## MgCd3Zn2Te6 (Cm)
DFT (PBEsol) results
mean electron effective mass: 0.09 m_e

## Ti<sub>3</sub>La<sub>2</sub>O<sub>9</sub> (P2<sub>1</sub>, no. 4)
DFT (r2SCAN) results
bulk modulus: 84 GPa

## Sn<sub>2</sub>Zn<sub>2</sub>Sb<sub>3</sub>As (C2, no. 5)
r²SCAN+rVV10 results
mean phonon frequency: 135 cm-1
Debye temperature of the mean phonon frequency: 259 K
widest phonon gap: 9 cm-1
zero point energy: 25.2 meV/atom
isochoric specific heat at 298 K: 0.237 J/(g K)

## Mn<sub>5</sub>SiC (Cmcm, no. 63)
DFT (r2SCAN) results
interband ε2 (3 eV): 16
interband ε2 (5 eV): 9.5

## ZnGaAlTiN4 (Pc)
DFT (r2SCAN) results
density: 4.83 g/cm³
energy above competing phases: 26 meV/atom
cohesive energy: 5.04 eV/atom

## Ni2GeO4 (Fd-3m), at 5 GPa
hybrid DFT (HSE06) results
volume: 10 Å³/atom

## Li<sub>12</sub>Na<sub>3</sub>RbSi<sub>4</sub>O<sub>16</sub> (I4/m, no. 87)
DFT (r2SCAN) results
energy above hull: 0.0 meV/atom
cohesive energy: 4.93 eV/atom
density: 2.72 g/cm³

## Pt<sub>2</sub>FeMg (Pmmm, no. 47)
PET-OMat-S (machine-learned potential) results
volume: 15 Å³/atom

## film of Cu<sub>2</sub>ZnGeSe<sub>4</sub>(001) on LaSF(001)
r²SCAN+rVV10 results
work of separation: 0.870 J/m²
shortest distance across: 2.42 Å
interface dipole: 0.0320 eV

## Cs2Li2PuTe4 (C2/m)
r²SCAN+rVV10 results
net magnetic moment: 0.0 μB/atom

## Sc5Fe4Pd (P4/mmm)
MACE-MPA-0 (machine-learned potential) results
remark: doubtful: it relaxed to a cell whose proportions differ from the given one's by over 8%
bulk modulus: 109 GPa

## MgHgS2 (I-42d)
DFT (r2SCAN) results
volume: 24 Å³/atom

## film of Na<sub>2</sub>HgO<sub>2</sub>(001) on PbF<sub>2</sub>(110), coincidence cell 2
r²SCAN+rVV10 results
work of separation: 0.470 J/m²
shortest distance across: 2.37 Å
interface dipole: -1.07 eV

## Tl<sub>3</sub>S<sub>2</sub> (P2<sub>1</sub>/m, no. 11)
hybrid DFT (HSE06) results
theoretical band gap: 1.2 eV

## CdTi<sub>2</sub> (C2/m, no. 12)
DFT (r2SCAN) results
volume: 18 Å³/atom
experiment: CdTi2 (I4/mmm): volume = 18.36 Å³/atom (diffraction)

## V<sub>2</sub>AlO<sub>4</sub> (I4<sub>1</sub>/amd, no. 141)
r²SCAN+U results
largest atomic moment: 1.82 μB
lead of parallel spins over the best other order: -194.5 meV per magnetic atom

## Y2In2AlN5 (R-3m)
MS-PBEl results
volume: 13 Å³/atom

## Ti–Ga–Nb–Al–O glass (13.5 at.% Ti, 10.7 at.% Ga, 6.9 at.% Nb, 3.5 at.% Al and 65.5 at.% O)
r²SCAN+rVV10 results
remark: a learned potential made the glass
density: 4.465 g/cm³
Young's modulus: 112.548 GPa
mean coordination of the cations: 5.316
mean bond length: 1.933 Å
formation energy: -2.822 eV/atom

## ScMg3Pt4 (Pmma)
DFT (r2SCAN) results
colour CIELAB (L*): 85
colour CIELAB (a*): 0.00
colour CIELAB (b*): 9
colour CIELAB (C*): 9

## IrNiZr (P6<sub>3</sub>/mmc, no. 194), 193Ir Mössbauer spectrum
DFT (r2SCAN) results
isomer shift against Ir metal (Ir): 1.10 mm/s

## Cu(H3PO4)2(H2PO4)2 (P-1)
r²SCAN+rVV10 results
energy above hull: 0.0 meV/atom
cohesive energy: 4.47 eV/atom
density: 2.64 g/cm³

## Ba2Ag2S2Se (C2/m), -1.5% biaxial strain in the (001) plane
DFT (PBEsol) results
volume: 27 Å³/atom

## TaTi<sub>5</sub>C<sub>5</sub> (C2/m, no. 12), (010) slab, TaTi5C5-terminated, with TaTi5C5 beneath
DFT (r2SCAN) results
outer atoms move out from slab middle (Ta): -0.13 Å
outer atoms move out from slab middle (C): 0.05 Å

## Al<sub>2</sub>MgSe<sub>2</sub>S<sub>2</sub> (R-3m, no. 166)
r²SCAN+rVV10 results
formation energy: -1.3 eV/atom